DFT results

LiDyO2 [P21/c] | r2SCAN | bulk modulus 116 GPa
NiCu3Ag2 [P-3m1] | PBEsol | bulk modulus 153 GPa
Ti8C3O3N [R-3m] | r2SCAN | bulk modulus 222 GPa
Sc2NiAs [Amm2] | r2SCAN | bulk modulus 110 GPa
Ba2Ni2As2N [C2/m] | r2SCAN | bulk modulus 62 GPa
CdMn3Ti2O8 [Imm2] | r²SCAN+U | bulk modulus 150 GPa
Be4Si2O7(OH)2 [Cmc21] | PBE0, Reuss's bound, as under hydrostatic pressure | bulk modulus 76 GPa [measured: bulk modulus = 72 GPa (bertrandite, high-pressure X-ray diffraction)]
LaPtZnAl2 [P4/nmm] | r2SCAN | bulk modulus 97 GPa
Ca3Ti2O7 [I4/mmm] | r²SCAN+rVV10 | bulk modulus 171 GPa
Sc2TiGa9 [P4/mmm] | r2SCAN | bulk modulus 89 GPa
VMo2NbC4 [Cmmm] | PBEsol | bulk modulus 340 GPa
Tm6Co2Ga [Immm] | r2SCAN | bulk modulus 63 GPa
BiInSe2 [C2] | r2SCAN | bulk modulus 20 GPa
Ge17Se2 [P-3m1] | r²SCAN+rVV10 | bulk modulus 70 GPa
LuAlO3 [P63/mmc] | r2SCAN | bulk modulus 200 GPa
TaNb14Fe [P4/mmm] | r2SCAN | bulk modulus 172 GPa
BaIrPd2In4 [R-3m] | r2SCAN | bulk modulus 69 GPa
Rb2PbBr4 [C2/m] | PET-OMat-S (machine-learned potential) (remark: doubtful: it relaxed to a cell whose proportions differ from the given one's by over 8%) | bulk modulus 9 GPa
Hg2InSbTe2 [P3m1] | r²SCAN+rVV10 | bulk modulus 39 GPa
SrNiO3 [Pnma] | r2SCAN | bulk modulus 96 GPa
C4H20FO4P [I41/a] | r²SCAN+rVV10 | bulk modulus 19 GPa
Ba2Au3As [Fmmm] | r2SCAN | bulk modulus 54 GPa
ZrIrSi [Pnma], on the lattice of NbIrSi | PBEsol | bulk modulus 300 GPa
Cs3RbPb2Ge2 [C2] | r²SCAN+rVV10 | bulk modulus 13 GPa
LaCo2 [R3m] | r2SCAN | bulk modulus 77 GPa
SrCaTi2N4 [P4mm] | r2SCAN | bulk modulus 137 GPa
Sr2CuO2F2 [I4/mmm] | r2SCAN | bulk modulus 102 GPa
Sr2Mg3In2 [C2/m] | r2SCAN | bulk modulus 33 GPa
TaPt2 [Immm] | PET-MAD-S 1.6 (machine-learned potential) | bulk modulus 219 GPa
Ba4N2FI [R-3m] | PBEsol | bulk modulus 46 GPa
Ti8C2N3 [C2/m] | PBEsol | bulk modulus 194 GPa
Ca2PtZn7 [P-4m2] | r2SCAN | bulk modulus 71 GPa